r²SCAN predicts that Cu4HfSe4 (I-42m) (at 300 K) has a lattice thermal conductivity of 2.2 W/(m K), an isotopically pure lattice thermal conductivity of 2.2 W/(m K), a lattice thermal conductivity in 100 nm grains of 1.4 W/(m K), a lattice thermal diffusivity of 1.2 mm²/s, an isochoric heat capacity of 1.92 MJ/(m³ K) and a heat capacity weighted anharmonic linewidth percent of frequency of 4.1.
r²SCAN predicts that monoclinic Na4Ca2SiP4 (Cc) has a distance to the next valence band of 0.00 eV.
r²SCAN predicts that orthorhombic Ca5TaN4F2 (Amm2) has a shear modulus of 34.8 GPa, a Young's modulus of 89.8 GPa, a Poisson ratio of 0.29, a density of 4.08 g/cm³, a hydrostatic bulk modulus of 71.4 GPa and a universal anisotropy index of 0.78.
r²SCAN+rVV10 predicts that orthorhombic Ba3ThSe7 (Imm2) has a mean on site force constant (Ba) of 70 N/m, a mean on site force constant (Th) of 162 N/m and a mean on site force constant (Se) of 90 N/m.
r²SCAN+rVV10 predicts that BaCa2CdCl8 (P2/m) has a mean electron effective mass of 0.69 electron masses.
r²SCAN predicts that ScRuSb (P-62m) has a wavelength (dip in reflectance) of 660 nm and a reflectance (dip in reflectance) of 45 %.
r²SCAN+U predicts that rhombohedral Ba2Ni2O5 (R-3m) has a calculated least direct gap of 1.69 eV.
HSE predicts that trigonal NaZnCrF6 (P-31c) has a calculated least direct gap of 6.01 eV.
r²SCAN+rVV10 gives tetragonal Cs2K2TiO4 (I-42m) a distance to the next valence band of 0.00 eV.
HSE predicts that orthorhombic FeSeO4 (Pnma) has a sizes of the largest moments within atomic spheres (Fe) of 3.44 μB.
r²SCAN gives cubic MgAu2Zn (Fm-3m) a mean Bader basin volume (Mg) of 5.4 Å³, a mean Bader basin volume (Au) of 23.9 Å³ and a mean Bader basin volume (Zn) of 12.4 Å³.
HISS predicts that LaSeO3Cl (P21/m) has a lowest optical phonon at the zone centre (negative if imaginary) of 38.63 cm⁻¹.
r²SCAN+U predicts that monoclinic Sr2CoWO6 (C2/m) has a volume of 12.5 Å³ per atom. When Sr2CoWO6 (P21/c) is measured, the volume is 12.39 Å³/atom (diffraction).
r²SCAN+rVV10 gives orthorhombic Na3Br2Cl (Immm) an elastic constant (C11) of 45.8 GPa, an elastic constant (C12) of 10.3 GPa, an elastic constant (C13) of 21.4 GPa, an elastic constant (C22) of 56.0 GPa, an elastic constant (C23) of 10.3 GPa and an elastic constant (C33) of 45.3 GPa.
r²SCAN+rVV10 gives Ni3Sn4(100)/BaCu2S2(100) a shortest distance across of 2.17 Å and an interface dipole of -0.498 eV.
HSE06+SOC predicts that electron carriers in monoclinic YHfF7 (P21) has a highest power factor over relaxation time (300 K) of 7.9 ×10¹⁰ W/(m K² s), a highest power factor over relaxation time (600 K) of 14 ×10¹⁰ W/(m K² s) and a highest power factor over relaxation time (900 K) of 15 ×10¹⁰ W/(m K² s).
r²SCAN shifted to the HSE06 gap predicts that trigonal Th2PuO6 (P-3m1) has a refractive index at long wavelengths of 2.11, an electronic permittivity of 4.44, a refractive index at 589 nm of 2.15, a birefringence at long wavelengths of 0.040, a birefringence at 589 nm of 0.053 and a Abbe number of 31.
r²SCAN with HSE06 band edges gives Mg on Bi's site in Bi2O2(SeO4) (Ccce) (in equilibrium with the phases into which the crystal would decompose) a formation energy with Fermi level at valence band top (charge +2) of 0.24 eV and a formation energy with Fermi level at valence band top (charge -1) of 3.05 eV.
r²SCAN+U gives orthorhombic CsNiScF6 (Imma) a mean Bader charge (Cs) of 0.95 e, a mean Bader charge (Ni) of 1.51 e, a mean Bader charge (Sc) of 2.25 e and a mean Bader charge (F) of -0.78 e.
r²SCAN predicts that CaLa (P-3m1) has a states at the Fermi level per eV per atom of its element (Ca 3d) of 0.35, a states at the Fermi level per eV per atom of its element (La 5d) of 0.93 and a states at the Fermi level per eV per atom of its element (La 4f) of 0.097.
r²SCAN predicts that the (2-1-13) facet of rhombohedral Hf6ON (R-3) has a surface energy of 2.03 J/m².
optB86b-vdW gives rhombohedral Sn32GeS7F48 (R3) a formation energy of -1.96 eV per atom.
r²SCAN+rVV10 predicts that orthorhombic La2NiSb (Pnma) has a states at the Fermi level per eV per atom of its element (La 5d) of 0.36, a states at the Fermi level per eV per atom of its element (La 4f) of 0.037, a states at the Fermi level per eV per atom of its element (Ni 3d) of 0.14, a states at the Fermi level per eV per atom of its element (Sb 5s) of 0.005 and a states at the Fermi level per eV per atom of its element (Sb 5p) of 0.064.
r²SCAN predicts that Pd2Cu3Ga8 (Cmmm) has an interband ε2 (0.5 eV) of 93, an interband ε2 (0.75 eV) of 59, an interband ε2 (1 eV) of 36, an interband ε2 (1.25 eV) of 25, an interband ε2 (1.5 eV) of 21 and an interband ε2 (2 eV) of 23.